compound	space group	case	functional	result	experiment
BaMgZnSn2	P4/nmm	-	r2SCAN+rVV10	density 5.74 g/cm³; energy above competing phases -17 meV/atom; cohesive energy 3.09 eV/atom; states at Fermi level 0.24 per eV per atom	-
monoclinic MnO5S	C2/c	-	r2SCAN+rVV10	density 3.65 g/cm³; cohesive energy 4.55 eV/atom	-
alpha-quartz SiO2	P3121	at 2 GPa	Vashishta (force field)	volume 12.0 Å³/atom	SiO2 (P3221) at ambient pressure: volume 12.58 Å³/atom (298 K, diffraction)
MgSnZn2O4	P-42m	-1.6% uniaxial strain along [001]	DFT-PBE	volume 14.0 Å³/atom	-
hexagonal KAs4O6Br	P6/mmm	-	DFT-PBEsol	hole mass (harmonic mean over directions) 1.015 m_e	-
rocksalt zinc monoselenide	-	-	DFT-r2SCAN	volume 18.8 Å³/atom	ZnSe (F-43m): volume 22.55 Å³/atom (diffraction)
Mo2PtCu	P4mm	-	DFT-r2SCAN	density of states within about 0.2 eV of the Fermi level 0.659 states/eV per atom; mean Fermi velocity 3.028 10⁵ m/s	-
ScPd	Pnma	-	DFT-r2SCAN	bulk modulus 108 GPa	-